2H-SnS2 (space group #164), -1.5% biaxial strain parallel to (0001) by B3LYP (remark: doubtful: the step to a band edge, which was taken from another method's bands, may not hold here) => calculated band gap 2.53 eV; vs experimental value: unstrained SnS2 (P-3m1): band gap = 2.17 eV
Sn4SeS7 (space group P3m1), sheet, 1 layer by HSE06@PBE => calculated minimum direct energy gap 2.153 eV
CaB2SnO6 (space group R-3) by PET-OMAD-S (machine-learned potential) (remark: without LO-TO splitting) => highest-frequency Γ mode without LO–TO splitting 1212 cm-1
hcp Hf, +2% equibiaxial strain in (0001), other strain components zero by AM05 => electronic density of states near the Fermi level (within about 0.2 eV) 0.785 states/eV per atom, average Fermi velocity 4.046 10⁵ m/s, strain-induced change in total energy 13.64 meV per atom, mean in-plane stress σ∥ (positive = tensile) 4.952 GPa
Ga4AsP3 (space group P-43m) by PBEsol => electron effective mass 0.27 m₀
TlScS2O8 (space group #164) by r²SCAN+rVV10 => formation enthalpy -2.03 eV per atom
MgNaAs (space group #129) by HSE06 => calculated band gap 1.78 eV
rock-salt SrTe (space group #225) by PBE => hole effective mass mh* harmonically averaged over directions 0.360 m₀
Mo2Fe7Li7O16 (space group #12) by r²SCAN+U => average volume per atom 9.5 Å³ per atom
cubic perovskite NiCaH3 by r2SCAN => electronic density of states near the Fermi level (within about 0.2 eV) 0.164 states/eV per atom
RbAuCl3 (space group C2/m) by HSE06 => calculated band gap 1.14 eV
LaPbSbO6 (space group #182) by DD-r²SCANH with spin-orbit coupling => Eg^dir − Eg (DD-r2SCANH) 0.23 eV
antiperovskite PbCa3O by PBEsol => net spin moment 0.00 Bohr magnetons per atom
ice VIII (H2O) by r2SCAN => formation enthalpy -1.03 eV per atom; vs experimental value: H2O (ice, P63/mmc): formation enthalpy = -292.72 kJ/mol, or -1.0113 eV/atom (298 K)
rock-salt PbSe (space group #225), at 6 GPa by PBE => compression modulus 72 GPa; vs experimental value: PbSe (cubic, Fm-3m) at ambient pressure: bulk modulus = 54 GPa (from elastic constants)
hcp Y by PBEsol => average volume per atom 31.3 Å³ per atom; vs experimental value: volume = 33.18 Å³/atom (diffraction)